Computed values

compound, symmetry, case, theory, remark, result, experiment
PbSe2, P42/mnm, -, GGA-PBEsol, -, lowest optical phonon at the zone centre (negative if imaginary) -73.19 cm⁻¹, -
Sb3GaSe4Te2, -, sheet, PET-OMAD-S+D3(BJ) (machine-learned potential), -, lowest optical phonon at the zone centre (negative if imaginary) 27.65 cm⁻¹, -
TiWRuAl, F-43m, -, r2SCAN meta-GGA, -, lowest optical phonon at the zone centre (negative if imaginary) 134.0 cm⁻¹, -
tetragonal Ag2B2CY, I4/mmm, -, PET-OMat-S (machine-learned potential), -, lowest optical phonon at the zone centre (negative if imaginary) 28.85 cm⁻¹, -
Cu3Au-type Cu3Pt, -, -, r2SCAN meta-GGA, -, lowest optical phonon at the zone centre (negative if imaginary) 138.4 cm⁻¹, -
TaAl2, P6/mmm, -, PET-OMAD-S (machine-learned potential), -, lowest optical phonon at the zone centre (negative if imaginary) 84.99 cm⁻¹, -
trigonal AlPtTi2, P3m1, -, GGA-PBEsol, -, lowest optical phonon at the zone centre (negative if imaginary) 95.98 cm⁻¹, -
CuAlTe2, R-3m, -, SevenNet-l3i5 (machine-learned potential), -, lowest optical phonon at the zone centre (negative if imaginary) 46.60 cm⁻¹, -
hexagonal manganese(II) selenide, P63/mmc, -, GGA-PBEsol, not the ground state, lowest optical phonon at the zone centre (negative if imaginary) 141.4 cm⁻¹, -
rhombohedral FO3Rb, R3m, -, revPBE+D3(BJ), -, lowest optical phonon at the zone centre (negative if imaginary) -149.8 cm⁻¹, -
tetragonal MgS3Zn2, I-4m2, -, GGA-PBEsol, -, lowest optical phonon at the zone centre (negative if imaginary) 82.49 cm⁻¹; mean electronic relative permittivity 5.341; mean lattice thermal conductivity at 300 K 15.85 W/(m K); lattice thermal conductivity across the c axis at 300 K 17.67 W/(m K); mean lattice thermal conductivity at 300 K with a single isotope of each element 16.46 W/(m K); long-wavelength refractive index (mean over directions) 2.311, -
CrB-type calcium monosilicide, Cmcm, +0.8% biaxial strain in the (001) plane, GGA-PBEsol, -, lowest optical phonon at the zone centre (negative if imaginary) 145.6 cm⁻¹; electron-phonon coupling constant λ 0.266; electrons' mean free path at 300 K 8.344 nm, -
β-sodium azide, -, +3% uniaxial strain along [0001], GGA-PBEsol, doubtful, lowest optical phonon at the zone centre (negative if imaginary) 119.4 cm⁻¹, -
zinc-blende indium(III) phosphide, -, -2% uniaxial strain along [111], DFT-LDA, -, lowest optical phonon at the zone centre (negative if imaginary) 312.1 cm⁻¹, -
zinc-blende AlP, F-43m, +1.5% shear strain between [001] and [110], GGA-PBEsol, -, lowest optical phonon at the zone centre (negative if imaginary) 433.3 cm⁻¹; mean lattice thermal conductivity at 300 K 85.73 W/(m K); mean lattice thermal conductivity at 300 K with a single isotope of each element 85.73 W/(m K), "unstrained AlP (zincblende, F-43m): thermal conductivity 90 W/(m K) (298 K)"
trigonal GaInN2, P3m1, -, GGA-PBEsol, -, lowest optical phonon at the zone centre (negative if imaginary) 105.8 cm⁻¹; mean lattice thermal conductivity at 300 K 74.81 W/(m K); lattice thermal conductivity across the c axis at 300 K 79.97 W/(m K); lattice thermal conductivity along the c axis at 300 K 64.48 W/(m K); mean lattice thermal conductivity at 300 K with a single isotope of each element 78.36 W/(m K), -
trigonal BeCdSSe, P3m1, -, GGA-PBEsol, -, lowest optical phonon at the zone centre (negative if imaginary) 63.21 cm⁻¹; mean electronic relative permittivity 6.276; long-wavelength refractive index (mean over directions) 2.505, -
rhombohedral Al2As2Mg, R-3m, -, PBE+D3(BJ), doubtful, lowest optical phonon at the zone centre (negative if imaginary) 84.19 cm⁻¹, -
SrBi2O6, P-31m, on the lattice of SrSb2O6, GGA-PBEsol, -, lowest optical phonon at the zone centre (negative if imaginary) 69.75 cm⁻¹, -
tetragonal AlBP2, P-4m2, -2.25% biaxial strain in the (110) plane, DFT-LDA, -, lowest optical phonon at the zone centre (negative if imaginary) 179.9 cm⁻¹, -
delta′-niobium mononitride, -, -1% biaxial strain in the (0001) plane, r2SCAN meta-GGA, -, lowest optical phonon at the zone centre (negative if imaginary) 181.4 cm⁻¹; resistivity from phonons at 300 K (in the basal plane) 19.37 μΩ cm; resistivity from phonons at 300 K (along c) 15.59 μΩ cm; electron-phonon coupling constant λ 0.172; electrons' mean free path at 300 K 16.53 nm, "unstrained NbN (Fm-3m): electron–phonon coupling constant 0.906 (by McMillan's formula); unstrained NbN (cubic, Fm-3m): resistivity 58 μΩ cm; unstrained NbN (phase not stated): resistivity 78 μΩ cm"
rhombohedral BrKSe3, R3m, -, GGA-PBE, -, lowest optical phonon at the zone centre (negative if imaginary) -31.93 cm⁻¹, -
GaBAs2, R3m, +3% uniaxial strain along [0001], GGA-PBEsol, -, lowest optical phonon at the zone centre (negative if imaginary) 83.03 cm⁻¹, -
cubic CuScSn, F-43m, -, PET-MAD-S 1.6 (machine-learned potential), -, lowest optical phonon at the zone centre (negative if imaginary) 186.4 cm⁻¹, -
trigonal Al3CuPt, P3m1, -, r2SCAN meta-GGA, -, lowest optical phonon at the zone centre (negative if imaginary) 117.3 cm⁻¹, -
tetragonal HfO6RuSr2, I4/m, -, MACE-MPA-0 (machine-learned potential), -, lowest optical phonon at the zone centre (negative if imaginary) -36.32 cm⁻¹, -
AuAg2Sn, P-6m2, -, MACE-MPA-0 (machine-learned potential), -, lowest optical phonon at the zone centre (negative if imaginary) 40.85 cm⁻¹, -
α-Ti, P63/mmc, -, r2SCAN meta-GGA, -, lowest optical phonon at the zone centre (negative if imaginary) 149.3 cm⁻¹, -
tetragonal MoN2Ti, P4/mmm, -, SevenNet-l3i5 (machine-learned potential), -, lowest optical phonon at the zone centre (negative if imaginary) -157.9 cm⁻¹, -
α-lithia, -, +2.4% biaxial strain in the (001) plane, rigid-ion Morse (force field), -, lowest optical phonon at the zone centre (negative if imaginary) 456.1 cm⁻¹, -
fluorite-type CoSi2, Fm-3m, -, GGA-PBEsol, -, lowest optical phonon at the zone centre (negative if imaginary) 340.8 cm⁻¹; electron-phonon coupling constant λ 0.377; electrons' mean free path at 300 K 10.83 nm, -
HfIr3, Pm-3m, -, PET-MAD-S 1.6 (machine-learned potential), -, lowest optical phonon at the zone centre (negative if imaginary) 114.6 cm⁻¹, -